Computed values

| formula | space group | case | functional | computed band gap E_g [eV] | experiment |
|---|---|---|---|---|---|
| Pd5HgAs | P4/mmm | - | DFT (r2SCAN) | 0.0 | - |
| rock-salt lithium iodide | - | under 3 GPa pressure | GW (G0W0 from PBE) | 6.0 | LiI (Fm-3m) at ambient pressure: band gap = 6.0 eV |
| thortveitite-type In2Ge2O7 | C2/m | +3% biaxial strain in the (001) plane, other dimensions held | DFT (PBEsol) | 1.5 | unstrained In2Ge2O7 (C2/m): band gap = 4.43 eV |
| LiNbO3-type ZnTiO3 | R3c | - | r2SCANh | 4.2 | ZnTiO3 (R-3): band gap = 3.06 eV |
| Sr₂BN₅ | P4/mmm, No. 123 | - | hybrid DFT (HSE06) | 3.1 | - |
| Ti₂HfPb₃O₉ | P3̄m1, No. 164 | - | HSEsol | 3.3 | - |
| Hg₄TeS₃ | P4̄3m, No. 215 | - | hybrid DFT (HSE06) | 0.0 | - |
| PtAl | I41/amd | - | DFT (r2SCAN) | 0.0 | PtAl (cubic chiral B20 (FeSi type), P213): band gap = 0 eV (metallic, no gap) |